Simulation summary

formula	space group	theory	formation energy [eV per atom]	expt.
Ti2GaN MAX phase	-	rVV10	-1.20	-
delafossite silver indium oxide	R-3m	HSE06+D3	-1.08	-
VCoRuPt	Pmmm	DFT (r2SCAN)	-0.31	-
Sb2AuTe4	P3m1	rev-vdW-DF2	0.08	-
RbCrSe2	I-4m2	DFT-PBEsol	-0.60	-
KLaTi2O6	Imm2	MACE-MPA-0 (machine-learned potential)	-3.16	-
Mo6Ni16Ge7	Fm-3m	DFT (r2SCAN)	-0.18	-
triiron aluminide (Fe3Al)	Pm-3n	optPBE-vdW	-0.15	Fe3Al (Fm-3m): formation enthalpy -78 kJ/mol, or -0.202 eV/atom (assessed experimental data)
SrMn2(PO4)2	P-1	r²SCAN+U	-2.71	-
Bi3Sb2Br2	R-3m	r²SCAN+D4	-0.19	-
Sr2AuCu	Fm-3m	DFT (r2SCAN)	-0.33	-
stibnite-type bismuth(III) sulfide	-	LAK	-0.40	formation enthalpy -143.1 kJ/mol (orthorhombic, 298 K)